r2SCAN meta-GGA run on Ru3Al (Fm-3m) finished: atomic volume = 13.9 Å^3/atom
HSE06 hybrid DFT run on orthorhombic Ni₂Co₂AsP (No. 74) finished: atomic volume = 11.4 Å^3/atom
HSE06 hybrid DFT run on tetragonal SnNi₆Nb (No. 123) finished: atomic volume = 12.2 Å^3/atom
MS1 run on orthorhombic barium (Ba) (No. 63) finished: atomic volume = 66.2 Å^3/atom [observed: Ba (Im-3m): volume = 62.50 Å³/atom (5 K, diffraction)]
r2SCAN meta-GGA run on tetragonal Pd₃Ca₂GeSi₄ (No. 115) finished: atomic volume = 17.6 Å^3/atom
DFT (PBEsol) run on monoclinic IrMn₂ (No. 12) finished: atomic volume = 11.7 Å^3/atom
r2SCAN meta-GGA run on Sr4Li3AgAs4 (Imm2) finished: atomic volume = 24.0 Å^3/atom
HSE06 hybrid DFT run on Na11La3H8O6 (Cmmm) finished: atomic volume = 14.8 Å^3/atom
DFT (PBEsol) run on tetragonal Al₃Ni₂Ru₄Ti₂Si (No. 107), -3% biaxial strain in the (001) plane finished: atomic volume = 12.5 Å^3/atom
HSE06 hybrid DFT run on Ag2Ga2SSe3 (C2) finished: atomic volume = 24.2 Å^3/atom
r²SCAN+rVV10 run on monoclinic C₁₄H₁₂F₂MnO₆ (No. 14) finished: atomic volume = 9.6 Å^3/atom
r2SCAN meta-GGA run on hexagonal ZnLa₃N₂ (No. 194) finished: atomic volume = 22.1 Å^3/atom
r2SCAN meta-GGA run on MgTe7 (C2) finished: atomic volume = 36.0 Å^3/atom
r2SCAN meta-GGA run on orthorhombic Co₃VTi₄ (No. 47) finished: atomic volume = 13.9 Å^3/atom
SG4 run on orthorhombic germanium diselenide (GeSe₂) (No. 60) (remark: doubtful: it relaxed to a cell whose proportions differ from the given one's by over 8%) finished: atomic volume = 21.1 Å^3/atom
r2SCAN meta-GGA run on orthorhombic NiLaB (No. 64) finished: atomic volume = 16.9 Å^3/atom
r2SCAN meta-GGA run on hexagonal InPdGd (No. 189) finished: atomic volume = 22.2 Å^3/atom
r²SCAN+U run on triclinic CuAg₂LaF₈ (No. 2) finished: atomic volume = 14.5 Å^3/atom
r²SCANh run on orthorhombic TaUNaO₆ (No. 62) finished: atomic volume = 17.1 Å^3/atom
r2SCAN meta-GGA run on hexagonal Rh₆LaGeSi₃ (No. 187) finished: atomic volume = 15.0 Å^3/atom
r2SCAN meta-GGA run on triclinic Hg₃ZnMg₂Sr₂Si₄ (No. 1), Cm order with 39% unlike pairs finished: atomic volume = 22.1 Å^3/atom
PET-MAD-S 1.6 (machine-learned potential) run on SrCaAgMg (Pm) finished: atomic volume = 32.6 Å^3/atom
r²SCAN+rVV10 run on Ag2MgTe2 (P42/nmc) finished: atomic volume = 28.0 Å^3/atom
r2SCAN meta-GGA run on rhombohedral AlIn₆Sb₇ (No. 160), -0.75% uniaxial strain along [1-100] finished: atomic volume = 34.3 Å^3/atom